First-principles data

PET-OMAD-S (machine-learned potential) predicts that L12 Pt3Pb (Pm-3m, cubic) has a volume of 16.8 Å^3/atom. Experiment gives it a volume of 16.71 Å³/atom (diffraction).
r²SCAN+D4 predicts that gamma-gallium monoselenide (R3m, rhombohedral) has an E_f of -0.68 eV/atom. As measured, GaSe (P-6m2) has a formation enthalpy of -0.824 eV/atom (298 K).
DFT (r2SCAN) predicts that YBiO2Se (I4mm, tetragonal) has an E_f of -2.22 eV/atom.
DFT (PBEsol) predicts that TaNbC (P-3m1) (2 + 2 superlattice) has a theoretical density of 11.54 g cm⁻³, an average nearest-neighbor distance of 2.178 angstrom, a unit cell dimension a of 3.103 angstrom, a cell length c of 9.872 angstrom, a mean Ta–neighbor distance (3 nearest neighbors) of 2.175 angstrom and a mean Nb–neighbor distance (3 nearest neighbors) of 2.184 angstrom.
DFT (PBE) predicts that alpha-aluminium (+0.5% (110) biaxial strain) has an average DOS within approximately ±0.2 eV of the Fermi level of 0.405 states/eV per atom, an average electron speed at the Fermi level of 14.37 10⁵ m/s, a free-carrier plasma energy averaged over all directions of 12.38 eV and a direction-averaged resistivity scaling figure of merit (ρ0λ) of 5.097 10⁻¹⁶ Ω m². Measurements on unstrained Al (Fm-3m) find a plasma energy of 14.98 eV and a product of resistivity and mean free path of 7.6 10⁻¹⁶ Ω m² (single crystal, by Fuchs' model, residual resistivity against thickness).
DFT (r2SCAN) gives sodium aluminum tetrafluoride (Cmcm, orthorhombic) a theoretical density of 2.95 g cm⁻³, an energy relative to the most stable decomposition products of 2 meV per atom and an atomisation energy per atom of 4.98 eV/atom.
DFT (r2SCAN) predicts that Ag2Cd (R-3m, rhombohedral) has an average DOS within approximately ±0.2 eV of the Fermi level of 0.266 states/eV per atom, a free-carrier plasma energy averaged over all directions of 8.254 eV, a Drude plasma frequency for light polarized in the basal plane of 8.050 eV, an intraband plasma energy for polarisation parallel to the c axis of 8.648 eV, a direction-averaged resistivity scaling figure of merit (ρ0λ) of 10.20 10⁻¹⁶ Ω m² and an in-plane ρ0 × λ (⊥ c) of 10.35 10⁻¹⁶ Ω m².
DFT (r2SCAN) predicts that ε-NiIn has an E_f of -0.22 eV/atom. Experimentally, it has a formation enthalpy of -47.35 kJ/mol, or -0.2454 eV/atom (298.15 K, experimental value quoted from Schmid).
PBE0@PBE predicts that wurtzite ZnO (P63mc) (+1.5% uniaxial strain along [0001]) has a theoretical band gap of 3.28 eV. As measured, unstrained ZnO (P63mc) has a band gap of 3.3 eV (298 K).
DFT (PBE) predicts that a sheet of AuAlSe2 (isotropic in-plane strain of +0.75%) has a lowest optical-branch frequency at the BZ center (negative for an imaginary mode) of -57.23 1/cm.
r²SCAN+rVV10 gives RbSnF3 (R-3, rhombohedral) a theoretical density of 4.29 g cm⁻³, an energy relative to the most stable decomposition products of 33 meV per atom and an atomisation energy per atom of 4.10 eV/atom.
DFT (r2SCAN) predicts that BiIrSe (P213, cubic) has a theoretical density of 12.49 g cm⁻³ and an energy relative to the most stable decomposition products of -73 meV per atom. As measured, it has a density of 12.82 g/cm³ (pyrite type, 298 K, ordered, X-ray density).
HSE06 with spin-orbit coupling predicts that KAg2As (I4/mmm, tetragonal) has an offset of the lowest direct bandgap above the fundamental bandgap (HSE06 hybrid functional with spin–orbit interaction) of 0.53 eV and a decrease in the HSE06 bandgap on including SOC of 0.01 eV.
linear response in PBEsol predicts that YbTl3 (Pm-3m) has an electron-phonon coupling constant λ of 0.45.
r²SCAN, of the electrons alone, at long wavelengths gives Sc5Al3O12 (Ia-3d, cubic) an index of refraction of 2.003 and a birefringence of 0.000.
DFT (PBEsol) predicts that zirconium monosulfide (P4/nmm, tetragonal) has a volume of 17.3 Å^3/atom. In the lab, it shows a volume of 19.88 Å³/atom (diffraction).
DFT (r2SCAN) gives ordered Mg0.5Zn0.5ThN2 (Pmma, orthorhombic) a net spin moment of 0.00 μB per atom.
DFT (PBEsol) gives HfMoC2 (P-4m2, tetragonal) an average DOS within approximately ±0.2 eV of the Fermi level of 0.497 states/eV per atom and an average electron speed at the Fermi level of 3.941 10⁵ m/s.
DFT (r2SCAN) gives SrAuIn2 (Cmcm) a volume of 25.5 Å^3/atom.
r²SCAN+D4 predicts that Si2H3F5 (R3m, rhombohedral) has a volume of 14.7 Å^3/atom.
DFT (PBEsol) gives zinc-blende gallium(III) antimonide (F-43m, cubic) (+1.5% (110) biaxial strain) (remark: doubtful) a perpendicular strain ε⊥ along the (110) normal of -0.964 %.
PBE+D3 predicts that rock-salt cadmium(II) selenide has an average electron speed at the Fermi level of 4.080 10⁵ m/s.
r²SCAN+rVV10 predicts that CaCu2P2 (I4/mmm, tetragonal) has an E_f of -0.66 eV/atom.
r²SCAN+rVV10 gives Tl4Ba3O5 (R-3m, rhombohedral) an E_f of -1.76 eV/atom.
hybrid DFT (HSE06) gives Cu3GaTe2I2 (P-4m2) a theoretical band gap of 1.22 eV.
DFT (r2SCAN) gives PdSbTe (P213) a volume of 24.1 Å^3/atom. In experiments on PdSbTe (P213), the volume is 23.27 Å³/atom (diffraction).
hybrid DFT (HSE06) predicts that ordered In0.5Al0.5N (Pna21, orthorhombic) has a theoretical min. direct gap of 2.78 eV. Experimentally, In0.5Al0.5N (alloy, wurtzite, P63mc) has an optical gap of 2.56 eV (film, sputtered on sapphire, degenerate n-type 10^20-10^21 cm-3, Burstein-Moss shifted).
PBEsol+DMFT at 600 K predicts that Sr2CrTcO6 (I4/m) (double counting: following, kelvin: 600) has a relative DMFT spectral weight of the magnetic ions at the poorer gap edge (taken as 0 for no gap or a gap set by a wide band) of 0.0 %.
DFT (r2SCAN) predicts that KLaGeS4 (P21, monoclinic) has an E_f of -1.52 eV/atom.
DFT (r2SCAN) gives Sc2Zr3CSb3 (P63/mcm) a net spin moment of 0.06 μB per atom.
DFT (PBEsol) gives Th3P4-type Pa3As4 a volume of 21.6 Å^3/atom.
r²SCAN+rVV10 predicts that ordered AgGa0.5Al0.5Te2 (I-4, tetragonal) has a theoretical density of 5.65 g cm⁻³, an energy relative to the most stable decomposition products of 1 meV per atom and an atomisation energy per atom of 3.24 eV/atom.